Simulation summary

According to r2SCAN+rVV10, the (001) surface of Hg2GeS4 (I-4) has a surface semilocal ionisation energy of 6.13 eV and a surface semilocal electron affinity of 4.74 eV.
At the r2SCAN+rVV10 level, tungsten trioxide (102) (P2₁/c) (atoms: as cut) shows a surface semilocal ionisation energy of 7.26 eV and a surface semilocal electron affinity of 4.91 eV.
At the r2SCAN+rVV10 level, AuOF (100) (C2/c) shows a surface semilocal ionisation energy of 8.67 eV and a surface semilocal electron affinity of 7.37 eV.
At the r2SCAN+rVV10 level, CrVO4-type indium vanadate (011) shows a surface semilocal ionisation energy of 8.38 eV and a surface semilocal electron affinity of 4.80 eV.
According to r2SCAN+rVV10, AgAlSeS (101) (I2₁2₁2₁) has a surface semilocal ionisation energy of 6.10 eV and a surface semilocal electron affinity of 4.01 eV.
According to r2SCAN+rVV10, Zn₂P₂Se₃S₃ (0001) (R3̄) (against: water) has a surface semilocal ionisation energy of 6.01 eV and a surface semilocal electron affinity of 4.09 eV.
Measurements on TiO2 (P42/mnm) find a surface ionisation energy of 7.36 eV (single crystal, (001) face, photoelectron spectroscopy). Measurements on TiO2 (rutile, P42/mnm) find a surface electron affinity of 4 eV. According to r2SCAN+rVV10, titanium dioxide (001) (Pmmn) has a surface semilocal ionisation energy of 8.72 eV and a surface semilocal electron affinity of 5.18 eV.
At the r2SCAN+rVV10 level, the (001) surface of Zn2P2SeS5 (C2/m) (against: water) shows a surface semilocal ionisation energy of 6.14 eV and a surface semilocal electron affinity of 3.71 eV.